First-principles data

- lutetium bismuth oxide Lu3BiO3 (space group C2/m): r²SCAN bulk modulus B_0 112 GPa
- beta-Sr2SiO4, aluminum-for-silicon substitution, growth conditions giving the lowest defect formation energy: r2SCAN with HSE06 band edges formation energy in the +2 charge state with the Fermi level at the valence band maximum 0.12 eV, formation energy in the 0 charge state with the Fermi level at the valence band maximum 1.13 eV, formation energy in the -1 charge state with the Fermi level at the valence band maximum 2.50 eV
- intermetallic Re2Al (space group I4/mmm): r2SCANh a 2.990 Å, cell parameter along the c axis 9.472 Å [measured: a = 2.98, c = 9.58 Å (powder)]
- intermetallic La4AgZn2Al (space group R-3m): r²SCAN bulk modulus B_0 50 GPa
- intermetallic Au2InGa2 (space group P63/mmc): r²SCAN unscreened plasma frequency 6.6 eV, root-mean-square Fermi velocity 1.03 ×10⁶ m/s, N(E_F) for both spins 0.32 per eV per atom, electron–phonon coupling constant λ 0.46, transport EPC parameter 0.43, phonon energy at 50% of the integrated transport EPC strength λ_tr 8.0 meV
- kesterite Ag2ZnSnS4: r²SCAN elastic stiffness constant C16 -0.5 GPa
- yttrium platinum copper germanide YPtCuGe2 (space group I-4m2): r²SCAN closest Ge–Ge contact distance 2.43 Å, Cu–Ge nearest-neighbor distance 2.47 Å, Pt–Ge nearest-neighbor distance 2.47 Å, Y–Ge nearest-neighbor distance 3.16 Å
- MoSi2 contact to Si(001), with Hf segregated at the interface: r2SCAN with HSE06 band edges (remark: this method failed its lab check) n-type SBH 0.52 eV, p-type SBH 0.59 eV